{"formula": "Hf2VSi2Ge", "sg": "Cmmm", "xc": "DFT-HSE06", "density of states within about 0.2 eV of the Fermi energy [states/eV per atom]": 0.416}
{"formula": "InPbKCl4", "sg": "I4mm", "xc": "r2SCAN+rVV10", "EFG tensor eigenvalue Vzz for In [×10²¹ V/m²]": -19.2, "asymmetry parameter of the electric field gradient at In": 0.00, "absolute value of the nuclear quadrupole coupling constant of indium [MHz]": 358, "highest ν_NQR(In) [MHz]": 59.6}
{"formula": "Y2Rh4AlGe3", "sg": "P-4m2", "xc": "DFT-r2SCAN", "modulus of rigidity [GPa]": 34.1, "Young's modulus of elasticity [GPa]": 95.2, "Poisson's ratio": 0.39, "crystallographic density Dx [g cm⁻³]": 7.93, "bulk modulus [GPa]": 151, "universal anisotropy": 1.0}
{"formula": "Nb3S4", "sg": "P-3m1", "case": "zirconium incorporated on the niobium sublattice (site 1 of 2), 1 out of 12", "xc": "DFT (LDA)", "density of states within about 0.4 eV of the Fermi energy [states/eV per atom]": 0.307}
{"formula": "Bi3Pt4Sr2Sb", "sg": "P-4m2", "xc": "r2SCAN+rVV10", "cell volume per atom [Å³ per atom]": 25}
{"formula": "cubic Ni(111)/orthorhombic RuP2(010) stack", "xc": "r2SCAN+rVV10", "shortest nearest-neighbor distance across the interface [Å]": 2.05, "interfacial dipole energy [eV]": -0.39}
{"formula": "Hg2Cd3MgTe6", "sg": "P1", "case": "gallium incorporated on the mercury sublattice (site 1 of 2), 1 out of 4", "xc": "DFT-r2SCAN", "a-axis lattice constant [Å]": 4.657, "b-axis length [Å]": 8.022, "c-axis length [Å]": 12.17, "avg. dopant–NN distance (4 neighbors) [Å]": 2.739, "ΔV_atom/V_atom [%]": -0.122}
{"formula": "C6H14Cl2N8Sn", "sg": "P21/c", "xc": "r2SCAN+rVV10 shifted to the HSE06 gap", "refractive index n at 36° from [100] (λ = 589 nm)": 1.69, "refractive index n along [010] at λ = 589 nm": 1.70, "refractive index n for 589 nm light polarised at 14° to the c axis": 1.79}
{"formula": "Ta3LaSr3O12", "sg": "R3m", "xc": "DFT-r2SCAN", "remark": "has imaginary modes; without LO-TO splitting", "ω_max(Γ) [cm-1]": 895}
{"formula": "AgGaCr2O8·2H2O", "sg": "P-1", "xc": "DFT-r2SCAN", "n-type DOS effective mass [m₀]": 4.8, "NC (300 K) [cm^-3]": 2.6e+20, "spacing of the two lowest CBs [eV]": 0.20, "hole effective mass [m₀]": 13, "density of states effective mass of holes [m₀]": 10, "NV (300 K) [cm^-3]": 8.3e+20}
{"formula": "Ag3Mg9Y", "sg": "C2/m", "xc": "DFT-r2SCAN", "ΔHf [eV per atom]": -0.1}
{"formula": "half-Heusler copper manganese antimonide", "expt.": "ordered moment = 3.9 μB (cubic half-Heusler, for Mn)", "xc": "DFT-r2SCAN", "maximum on-site magnetic moment [μ_B]": 4.20, "magnetic polarization J [T]": 0.00, "magnitude of the spin polarisation P at the Fermi energy [%]": 0.00, "ferromagnetic stabilization energy relative to the lowest competing magnetic order [meV per magnetic atom]": -47}
{"formula": "defect chalcopyrite CdGa2Te4", "sg": "I-4", "case": "at 600 K", "xc": "r2SCAN+rVV10", "50% quantile of the κL-weighted phonon frequency distribution for a 100 nm grain size [cm-1]": 32, "90% quantile of the κL-weighted phonon frequency distribution for a 100 nm grain size [cm-1]": 65}
{"formula": "La2NiGeN", "sg": "P21/m", "xc": "DFT-r2SCAN", "unscreened intraband plasma energy [eV]": 2.24, "minimum Drude plasma frequency over polarization directions [eV]": 1.12, "lowest plasmon energy [eV]": 12.82, "solar absorptance of an opaque sample [%]": 57, "VLT (10 nm film) [%]": 37, "spectral width of the hyperbolic regime [eV]": 0.00}
{"formula": "Ir3RhGe4", "sg": "Pm", "case": "recoil-free γ-ray resonance absorption by iridium-193", "xc": "DFT-r2SCAN", "average isomer shift relative to Ir metal [mm/s]": -0.63}
{"formula": "MoV", "sg": "Cmmm", "xc": "DFT-r2SCAN", "average volume of vanadium atoms by Bader partitioning [Å3]": 11.6, "average volume of molybdenum atoms by Bader partitioning [Å3]": 17.2}
{"formula": "GaOF", "sg": "Pmmn", "xc": "r2SCAN+rVV10", "bandgap pressure coefficient αP [meV/GPa]": 26.4, "calculated band gap volume deformation potential [eV]": -1.48, "calculated direct-gap volume deformation potential aV [eV]": -1.48, "bulk modulus [GPa]": 56.1}
{"formula": "Ni2NdP2", "sg": "I4/mmm", "xc": "DFT-r2SCAN", "ε1 at 633 nm": 1.1, "imaginary part of the dielectric function at 633 nm": 15}
{"formula": "C6H16GaNO", "sg": "P21", "xc": "DFT-HSE06", "calculated direct band gap [eV]": 6.30, "calculated electronic band gap Eg with SOC included [eV]": 6.12}
{"formula": "RuRhBiO6", "sg": "P21/m", "xc": "r2SCAN+rVV10", "cell volume per atom [Å³ per atom]": 12}
{"formula": "33R-silicon carbide", "case": "(01-12) surface, outermost layer Si, subsurface C (out of SiC) and Si, from the bulk band edges", "expt.": "SiC (4H, P63mc): surface electron affinity = 3.8 eV (approximate value)", "xc": "DFT-HSE06", "surface electron affinity (EA) [eV]": 3.2}
{"formula": "amorphous LaAlO3", "case": "chlorine incorporated on the oxygen site, averaged over sites", "xc": "DFT-HSE06", "remark": "this method missed its lab check; a learned potential made the glass; only 3 of 6 sites gave a value", "vertical charge transition level above the VBM, charge -1 to 0 [eV]": 2.37, "E_CBM − ε_vert(-1→0) [eV]": 2.88}
{"formula": "bismuth dioxide (BiO2)", "sg": "Pnna", "xc": "DFT-r2SCAN", "Pugh's ratio B/G": 2.58, "speed of sound (longitudinal) [km s⁻¹]": 3.86, "S-wave velocity VS [km s⁻¹]": 1.95, "average speed of sound [km s⁻¹]": 2.19, "Debye temperature (ΘD) [K]": 264, "minimum lattice thermal conductivity [W/(m·K)]": 0.71}
{"formula": "PtCoSc2C", "sg": "P4/mmm", "xc": "DFT-r2SCAN", "N(EF) with SOC [per eV per atom]": 0.45, "cohesive energy Ec including the spin-orbit interaction [eV per atom]": 5.80}